DFT results

According to GGA-PBEsol, BaGe4O9 (barium tetragermanate) [P321, trigonal] (-0.8% isotropic strain within the (11-20) plane) has a volume of 13.1 Å³ per atom. Experiment gives unstrained BaGe4O9 (P3) a volume of 13.17 Å³/atom (diffraction). At the r²SCAN level, AgZn2Al [Pmm2] shows a width of the energy range where the principal components of Re ε differ in sign of 0.00 eV and an avg. Im ε_inter for λ from 800 to 2500 nm of 67. At the GGA-PBEsol level, HfTiNi2Ge4 [P4mm, tetragonal] shows a formation energy of -0.56 eV per atom. According to r2SCAN+rVV10, C14H11FN2OS [P-1, triclinic] has a m*_DOS (electrons) of 4.7 mₑ, an electron effective density of states (Nc) at 300 K of 2.5e+20 cm⁻³, an energy of the next conduction band above the lowest one of 0.04 eV, a hole effective mass m_p* of 16 mₑ, a density-of-states mass m_d* for holes of 8.2 mₑ and an effective density of states in the valence band at 300 K of 5.9e+20 cm⁻³. According to r²SCAN, ZrPt5 [Cmmm, orthorhombic] has a plasma energy ħω_p of 4.56 eV, a √⟨v_F²⟩ of 4.45 ×10⁵ m/s, a ρ·λ of 11.5 ×10⁻¹⁶ Ω m², a plasma frequency along the direction where it is lowest of 3.89 eV, a ħω_p (max) of 4.93 eV and a resistivity × MFP along the best axis of 9.93 ×10⁻¹⁶ Ω m². According to r2SCAN + SOC, electrons in WO(P2O7) [Pnma] has a thermoelectric power (TEP) at 300 K with doping of 1e+18 per cubic centimetre of -711 μV K⁻¹, a thermoelectric power (TEP) at 300 K with doping of 1e+19 per cubic centimetre of -513 μV K⁻¹, a thermoelectric power (TEP) at 300 K with doping of 1e+20 per cubic centimetre of -316 μV K⁻¹ and a thermoelectric power (TEP) at 300 K with doping of 1e+21 per cubic centimetre of -122 μV K⁻¹. According to HSE, Sc6WO12 [R-3] (+2.4% biaxial strain in the (0001) plane) has a lattice strain perpendicular to the (0001) planes of -1.621 %. According to HSE, CeU4O10 [I4/mmm, tetragonal] has a size of the largest magnetic moment inside any uranium atomic sphere of 1.71 μB and a size of the largest magnetic moment inside any cerium atomic sphere of 0.56 μB. According to r²SCAN, LaMgCd2 [Fm-3m, cubic] has an interband part of Im ε(ω) at a photon energy of 0.5 eV of 3.5, an interband part of Im ε(ω) at a photon energy of 0.75 eV of 11, an interband part of Im ε(ω) at a photon energy of 1 eV of 22, an interband part of Im ε(ω) at a photon energy of 1.25 eV of 31, an interband part of Im ε(ω) at a photon energy of 1.5 eV of 39 and an interband part of Im ε(ω) at a photon energy of 2 eV of 17. At the MACE-MPA-0 (machine-learned potential) level, an Ag atom occupying an In lattice site in LaInAl [P31m, trigonal] (1/9 substitution) shows a substitution energy E_sub of 0.13 eV. At the r²SCAN level, MnIrPtAu [Pmmm, orthorhombic] shows a DOS near E_F (about ±0.4 eV) of 0.814 states/eV per atom and a highest spin magnetic moment among all atomic sites of 4.114 μB. At the r²SCAN level, Ca2PtTe4O10Cl2 [P-1, triclinic] shows a per-atom electron population of the occupied Cl(3p) states of 5.6, a mean energy of the filled chlorine 3p states measured from the valence band edge of -2.12 eV, a per-atom electron population of the occupied O(2p) states of 5.0 and a mean energy of the filled oxygen 2p states measured from the valence band edge of -3.84 eV. According to r2SCAN+rVV10, Hg2TeBr3 [P21/c, monoclinic] has a m_e* (16° from c*) of 0.57 mₑ, an electron effective mass along b of 0.94 mₑ and an electron mass 16° off the a-axis of 1.1 mₑ. According to SevenNet-l3i5 (machine-learned potential), TaTi5C4Si2 [P3m1] has a lowest q = 0 optical phonon frequency ν_opt (minus sign if imaginary) of 63.15 cm^-1. According to r2SCAN shifted to the HSE06 gap, K2TcN3 [Cmcm, orthorhombic] has a calculated absorption threshold measured from the band-gap energy of 0.23 eV, a direct absorption edge (α = 10 μm⁻¹) of 1.56 eV and a maximum theoretical PV efficiency for a 0.5-micrometer-thick absorber (direct absorption only) of 27.3 %. At the r2SCAN+rVV10 with HSE06 band edges level, Nb on W's site in WS2 [P-6m2] (site 1a at 0 0 0, in the growth that favours it most) (remark: further charges may be stable) shows a defect formation energy of the 0 charge state for E_F at the valence band edge of 0.31 eV and a defect formation energy of the -1 charge state for E_F at the valence band edge of 0.43 eV. At the r2SCAN+U+rVV10 level, Rb3VCl6 [C2/c, monoclinic] shows a hole eff. mass (c direction) of 11 mₑ. According to rVV10, HfSe3 (hafnium triselenide) [P21/m, monoclinic] has a lowest q = 0 optical phonon frequency ν_opt (minus sign if imaginary) of 43.03 cm^-1. According to the study of adsorption in HSE06+D4 (starting from r2SCAN+rVV10's structures), the (102) surface of MgZn3Te4 [I-42m] has an O adsorption energy (HSE06+D4) of 1.51 eV, a S adsorption energy (HSE06+D4) of 0.22 eV and a HSE06-D4 adsorption energy of O relative to that of S of 1.299 eV. According to BLYP, B2AsBi [R3m, rhombohedral] (+2% uniaxial strain parallel to [11-20]) (remark: doubtful: the gap is so narrow that the bands may be crossed or inverted) has a calculated band gap of 0.03 eV. According to r2SCAN+rVV10, ordered Mg0.25Hg0.75Te [Pmn21, orthorhombic] has a C11 of 58.7 GPa, a C12 of 35.5 GPa, a C13 of 28.2 GPa, a C22 of 58.8 GPa, a C23 of 28.2 GPa and a C33 of 71.8 GPa. At the r²SCAN level, Sr3Ag2Si4 [C2/m] shows an avg. Im ε_inter for λ from 800 to 2500 nm of 12. According to r2SCAN+rVV10, PtIn2 (111) deposited on Rb2O (111), fit 3 has a closest atomic contact across the interface of 3.46 Å and an interface dipole barrier of 2.47 eV. At the r²SCAN level, Ca4Ag5Zn2 [P2/m, monoclinic] shows a N_3d(E_F) of Ca in states/(eV·Ca atom) of 0.43, a N_4d(E_F) of Ag in states/(eV·Ag atom) of 0.027 and a N_3d(E_F) of Zn in states/(eV·Zn atom) of 0.006.